Calculated properties

With r²SCAN, we obtain for CsGdW2O8 (P-3m1) a magnetization M of 0.6 μ_B/atom.
With r²SCAN, we obtain for Cu2MgSiS4 (Pmn21) (at 300 K) a cubic anharmonicity of the forces at classical thermal amplitudes as a percentage of the harmonic term of 20, a four-phonon percentage of the total scattering rate of heat-carrying phonons of 13 and a percentage contribution of tunneling to thermal conductivity of 4.
Calculations on PbHf0.25Ge0.75O3/NaSbO3 on LaAl0.5Ga0.5O3(001) with a dielectric-dependent hybrid + SOC (remark: this method failed a lab check: barrier for electrons) yield a CBO (NaSbO3 relative to PbHf0.25Ge0.75O3) of -1.15 eV.
Calculations on the Ba-Pt compound BaPt5 (P6/mmm, no. 191) with r²SCAN yield an average interband ε₂ between 800 and 2500 nm of 46.
Calculations on AgGa2 (I4/mcm) with r²SCAN yield a product of resistivity and electron mean free path along the least favourable axis of 10.2 ×10⁻¹⁶ Ω m².
With r2SCAN + SOC, we obtain for the La-Co-In compound La2Co2In (Immm, no. 71) a local orbital moment on Co for spin quantisation along the c axis of 0.083 Bohr magnetons.
Calculations on amorphous silicon-nitrogen-hydrogen (67 at.% Si, 23 at.% N and 10 at.% H, mass density 2.348 g cm⁻³) with r2SCAN+rVV10 (remark: a learned potential made the glass) yield a high-frequency dielectric constant of 11.5 and an ε_static of 14.4.
With r²SCAN, we obtain for Y2NiPt (P21/m) a hyperbolic bandwidth of 0.00 eV and an average interband ε₂ between 800 and 2500 nm of 36.
Calculations on scheelite-type yttrium vanadate (-3% biaxial strain in the (100) plane) with MVS yield a theoretical E_gap of 3.1 eV. Measurements on unstrained YVO4 (I41/amd) find a band gap of 3.78 eV (optical absorption).
With r²SCAN, we obtain for the Ta-V-Al compound TaV2Al (P4/mmm, no. 123) a ΔHf of -0.3 eV per atom.
Calculations on Mg2ZnO3 (Cmc21) (at 600 K) with r²SCAN yield a frequency at 50% cumulative lattice thermal conductivity for 100 nm grains of 108 cm⁻¹ and a frequency at 90% cumulative lattice thermal conductivity for 100 nm grains of 284 cm⁻¹.
Calculations on Sn2BiSbTe5 (R3m, no. 160) with DFT-LDA (remark: without LO-TO splitting) yield a highest optical phonon frequency at Γ of 161 cm⁻¹.
Calculations on ordered Zr0.5Ti0.5Ga (P4/mmm, no. 123) with r²SCAN yield a real part of the relative permittivity at 633 nm of 1.2 and an ε″(633 nm) of 17.
With r²SCAN, we obtain for the sodium gadolinium mercury fluoride NaGdHgF6 (P3, no. 143) a ΔHf of -3.2 eV per atom.
With r²SCAN, we obtain for the (010) surface plane of scandium cobalt telluride Sc7Co2Te2 (Imm2, no. 44) a vacuum work function of 3.8 eV.
With r2SCAN+rVV10, we obtain for KNbBr6 (C2/c) a hull distance of 0.0 meV/atom, a cohesive energy Ec of 3.34 eV per atom and a density of 3.97 g cm⁻³.
Calculations on the cesium rubidium titanium oxide CsRbTiO3 (C2/c, no. 15) with r²SCAN yield a mean Bader atomic volume of cesium of 33.9 Å^3, a mean Bader atomic volume of rubidium of 23.8 Å^3, a mean Bader atomic volume of titanium of 7.8 Å^3 and a mean Bader atomic volume of oxygen of 16.8 Å^3.
With r²SCAN, we obtain for an In–Lu defect pair (In_{Hf}–Lu_{Hf}) in monoclinic hafnium(IV) oxide (remark: the host may rearrange around In_Hf–Lu_Hf(0)) a (0/−2) CTL above the VBM of 0.42 eV.
Calculations on the barium titanium lead oxide BaTi2PbO6 (P4/mmm, no. 123) with SevenNet-0 (machine-learned potential) yield a ΔHf of -2.7 eV per atom.
With HSE, we obtain for In3TeSe3 (R-3, no. 148) a theoretical Eg (with SOC) of 0.00 eV.
Calculations on MgBr2 (Fm-3m) with PET-OMAD-S (machine-learned potential) yield a volume per atom of 25 Å³ per atom.
With r²SCAN, we obtain for Sc2ZrNiCu2In3 (Amm2, no. 38) a ΔHf of -0.4 eV per atom.
With r²SCAN, we obtain for lanthanum scandium oxide (LaScO3) (P63/mmc, no. 194) a theoretical E_gap of 3.7 eV. Experiment gives LaScO3 (Pnma) a band gap of 6.0 eV (onset of optical conductivity).
With r²SCAN, we obtain for MnCo2As (Fm-3m) a C11 of 280 GPa, a C12 of 155 GPa and a C44 of 95.3 GPa.
With HSE, we obtain for amorphous Si39Y38La23 oxynitride with 18% N (remark: a learned potential made the glass) a theoretical electronic gap counting tail states of 4.253 eV.
With r²SCAN, we obtain for CaTe2O5 (P21/c, no. 14) (at 300 K) a frequency at 50% cumulative lattice thermal conductivity for 100 nm grains of 36 cm⁻¹ and a frequency at 90% cumulative lattice thermal conductivity for 100 nm grains of 224 cm⁻¹.
With r2SCAN+U+rVV10, we obtain for the cadmium manganese tungsten oxide CdMn2WO6 (R3, no. 146) a K0 of 147 GPa.
Calculations on Sr3SbBO3 (P63/mmc, no. 194) with r²SCAN yield a K/G of 1.49, a speed of longitudinal sound waves of 5.00 km s⁻¹, a shear sound velocity of 2.98 km s⁻¹, an average acoustic velocity of 3.30 km s⁻¹, a ΘD of 355 K and a minimum lattice contribution to the thermal conductivity of 0.80 W/m·K.
With r2SCAN+rVV10, we obtain for the rubidium promethium uranium sulfide Rb2Pm2US6 (C2/m, no. 12) a volume per atom of 31 Å³ per atom.
Calculations on the Ru-Cu-Al compound Ru3CuAl4 (Pmmm, no. 47) with r²SCAN yield a shear modulus G of 119 GPa, a Young's modulus of elasticity of 298 GPa, a Poisson's ratio ν of 0.25, a density of 7.49 g cm⁻³, a bulk modulus B of 197 GPa and a universal anisotropy index A^U of 0.03.
With HSE, we obtain for zinc germanium diarsenide (ZnGeAs2) (P-4m2, no. 115) a ΔHf of -0.2 eV per atom. Experiment gives ZnGeAs2 (I-42d) a formation enthalpy of -73.2 kJ/mol.
With GGA-PBEsol, we obtain for the vanadium nickel germanide VNi6Ge6 (P6/mmm, no. 191) a lowest ω_opt(Γ) (< 0 if imaginary) of -61.78 cm⁻¹.